Computed values

compound	symmetry	system	theory	computed band gap [eV]	experiment
monoclinic ordered Cd0.5Hg0.5S0.5Te0.5	P2, monoclinic	-	HSE06@PBE	0.9	-
demicheleite-(Cl) (bismuth sulfide chloride)	-	biaxially strained by -1.5% in the (001) plane	r²SCAN+D4	2.2	unstrained BiSCl (Pnma): band gap = 1.89 eV (experimental value quoted from Springer Materials)
trigonal C2 Mg3 N4 O1	P-3m1, trigonal	-	DFT (r2SCAN)	4.2	-
rhombohedral silver cyanide (AgCN)	R3m, rhombohedral	-	hybrid DFT (HSE06)	4.2	-